| Compound | Space group | Case | Method | Cell volume per atom [Å3/atom] | experiment |
|---|---|---|---|---|---|
| Tl2Au4S3 | Pmmn | - | r2SCAN meta-GGA | 25 | volume 23.30 Å³/atom (diffraction) |
| Zr6Fe14Co8Zn | R3m | - | r2SCAN meta-GGA | 14 | - |
| L12 trinickel silicide | - | at 1.5 GPa | PET-MAD-S 1.6 (machine-learned potential) | 10 | - |
| GdCr3Si2 | P6/mmm | - | r2SCAN meta-GGA | 17 | - |
| NaCl-type tin monophosphide | - | - | PBE+rVV10L | 22 | - |
| wurtzite ZnO | P63mc | at 8 GPa | DFT (PBEsol) | 11 | ZnO (P63mc) at ambient pressure: volume 11.90 Å³/atom (293 K, diffraction) |
| HfTiBe2 | Fm-3m | - | r2SCAN meta-GGA | 14 | - |
| CeAlGe | I41md | - | r2SCAN meta-GGA | 23 | - |
| La2Co2PdP4 | P-4m2 | - | r2SCAN meta-GGA | 17 | - |
| bcc sodium | - | +0.5% biaxial strain in the (110) plane | rVV10 | 35 | unstrained Na (Im-3m): volume 39.49 Å³/atom (293 K, diffraction) |
| Na2CrO3 | Cmc21 | - | r2SCAN+U | 14 | - |
| Ti3WAl2C2 | P3m1 | - | DFT (PBE) | 14 | - |
| Y5PtTe4 | C2/m | - | r2SCAN+rVV10 | 29 | - |
| Li2Zn2AsP | P-4m2 | - | DFT (PBEsol) | 16 | - |
| Tl3In2F7 | P1 | - | optB86b-vdW | 20 | - |
| YbCoH3 | Pm-3m | - | r2SCAN meta-GGA | 9 | - |
| Ca3IrC4 | Immm | - | r2SCAN meta-GGA | 14 | - |
| KBi2InO6 | R3 | - | r2SCAN meta-GGA | 15 | - |
| SrCa3O4 | Pm-3m | - | PET-OMat-S (machine-learned potential) | 15 | - |
| BiTe (bismuth monotelluride) | Fm-3m | - | r2SCAN+rVV10 | 33 | volume 33.85 Å³/atom (diffraction) |
| RbKH4N2 | Pm | +1.5% uniaxial strain along [100] | PET-OMAD-S (machine-learned potential) | 14 | - |
| CaAs2O6 | P-31m | - | r2SCAN meta-GGA | 11 | - |
| BaGa2SnSe6 | P1 | - | r2SCAN meta-GGA | 29 | - |
| antifluorite potassium selenide | Fm-3m | - | PBE+D3(BJ) | 37 | volume 37.69 Å³/atom (diffraction) |